Computed values

crystal, space group, case, experiment, functional, remark, result
As₂CuYZn, No. 156, -, -, r²SCAN, -, rms vibrational amplitude of yttrium along a single axis at T = 0 K 0.040 angstrom; rms vibrational amplitude of copper along a single axis at T = 0 K 0.053 angstrom; rms vibrational amplitude of zinc along a single axis at T = 0 K 0.048 angstrom; rms vibrational amplitude of arsenic along a single axis at T = 0 K 0.040 angstrom
C₁₈H₁₄N₄O₂, No. 2, -, -, r2SCAN+rVV10, -, E above hull 193 meV per atom; atomisation energy per atom 5.28 eV per atom; volumetric mass density 1.53 g/cm^3
NiS₆Ti₃, No. 148, -, -, r²SCAN, -, modulus of rigidity 51.3 GPa; Young modulus 123 GPa; transverse contraction ratio 0.20; volumetric mass density 3.81 g/cm^3; B 66.7 GPa; Ranganathan–Ostoja-Starzewski anisotropy index 0.37
Rh4Cu3Sb, I4/mmm, -, -, r²SCAN, -, cell volume per atom 13.7 Å3/atom
AlCuPt₂, No. 47, "neutral Cu-site vacancy, 32-atom host supercell, chemical potentials taken from the elemental phases", -, HSE06, doubtful: it includes the strain energy of another functional's geometry, E_form 1.15 eV
Ga₂InNi₉, No. 123, -, -, r²SCAN, "metallic, and in good metals electrons carry most of the heat", "K/μ 2.30; longitudinal sound velocity vL 5.70 km/s; transverse elastic wave velocity vt 2.99 km/s; Debye-averaged speed of sound 3.34 km/s; Debye temperature θD 440 K; κL,min 1.3 W/(m K)"
Mo₂NpO₆, No. 136, -, -, r2SCAN+U, -, E above hull 78 meV per atom; volumetric mass density 7.60 g/cm^3; formation energy with SOC -2.574 eV per atom
F₂₄P₈PtRu(311) surface, No. 35, -, -, r2SCAN+rVV10, -, surface formation energy 0.09 J m-2
CuRh2Se4, C2/m, -, -, r²SCAN, -, real part ε1 of the complex permittivity for 633 nm light 6.6; Im(ε) at 633 nm 21
3C-CSi, -, "interstitial Co diffusion, q = +1, unpaired electrons: 2", -, RPA+ on r2SCAN's orbitals, this method missed its lab check, three-dimensional diffusion barrier 2.27 eV
Nb3Ga2C, P4132, "(001) surface, 5.3 Å film", -, PBEsol, -, E_vac − EF 3.81 eV
CaFeCuC, P4/nmm, -, -, r²SCAN, -, shortest Fe–C distance 1.91 angstrom; Cu–Cu nearest-neighbor distance 2.43 angstrom; shortest Ca–C distance 2.91 angstrom
Al₄CdP₄Se, No. 160, -, -, HSE06, -, electronic contribution to the dielectric constant 7.07; n 2.66; optical anisotropy Δn 0.058; optical reflectivity at photon energies below Eg 0.205; electronic polarisability 34.9 Å³ per formula unit
O₇Pa₂U, No. 166, -, -, r²SCAN, -, E above hull 7 meV per atom; atomisation energy per atom 7.60 eV per atom; volumetric mass density 9.92 g/cm^3
F-43m LiZnN(100) on Fm-3m YN(100), -, -, -, r2SCAN+rVV10 with HSE06 band edges, -, Ev(LiZnN) - Ev(YN) -0.0614 eV; Ec(LiZnN) - Ec(YN) 0.773 eV
AgHfRbS₃, No. 11, -, -, r²SCAN, -, cell volume per atom 24.6 Å3/atom
Ca₂CdF₈Sr, No. 47, -, -, r²SCAN, -, E above hull 13 meV per atom; atomisation energy per atom 4.96 eV per atom; volumetric mass density 4.27 g/cm^3
K4SrCl6, R-3c, -, -, r2SCAN+rVV10, -, E above hull 45 meV per atom; atomisation energy per atom 3.65 eV per atom; volumetric mass density 2.29 g/cm^3
Cl₈Co₂LiTl₃, No. 164, -, -, r2SCAN+U+rVV10, -, formation energy per atom -1.21 eV per atom
Co5Rh2, C2/c, -, -, r²SCAN, -, ωp 4.81 eV; r.m.s. Fermi speed 3.59 ×10⁵ m/s; product of electrical resistivity ρ and carrier mean free path λ 9.86 ×10⁻¹⁶ Ω m²; minimum unscreened plasma frequency 4.30 eV; plasma frequency along the direction where it is highest 5.22 eV; best-axis ρλ 7.86 ×10⁻¹⁶ Ω m²
CrIr3, Pmmn, "neutral Ir vacancy (site 2 of 2), 32-atom cell, Cr-rich", -, mBEEF, doubtful: it includes the strain energy of another functional's geometry, E_form 2.83 eV
HfPt8, I4/mmm, -, -, r²SCAN, -, modulus of rigidity 86.8 GPa; Young modulus 234 GPa; transverse contraction ratio 0.35; volumetric mass density 20.5 g/cm^3; B 259 GPa; Ranganathan–Ostoja-Starzewski anisotropy index 0.37
wurtzite BeO, No. 186, -, band gap = 10.6 eV (wurtzite), MS-B86bl, -, calculated smallest valence-to-conduction band gap at the same k-point 7.913 eV
LiNPPa, No. 129, -, -, r2SCAN + spin-orbit coupling, -, energy separation of the spin-split valence bands 0.00 meV; valence-band spin-splitting strength αv 0.00 eV Å; magnitude of the conduction-band spin splitting 0.00 meV; conduction-band spin-splitting coefficient α 0.00 eV Å